PET-OMAD-S (machine-learned potential) predicts that ordered Hf0.5Zr0.5RuAs (P-4m2) has a Hill shear modulus of 27.60 GPa, a Young's modulus (Voigt–Reuss–Hill average) of 78.24 GPa, a c11 of 196.2 GPa, a c12 of 134.9 GPa, a c13 of 142.8 GPa and a c33 of 191.3 GPa.

r²SCAN gives ordered Hg0.5Cd0.5Se0.75Te0.25 (Pm) (biaxially strained by +1.5% in the (100) plane) a softest optical mode frequency at q = 0 (negative if unstable) of 18.82 cm-1.

PBEsol predicts that NaLiHSiB3O8 (P21/c) has an average volume per atom of 9.9 A^3/atom. Measurements on it find a volume of 9.90 Å³/atom (298 K, diffraction).

r²SCAN predicts that RhGeTe (Pbca) has a ΔHf of -0.52 eV/atom.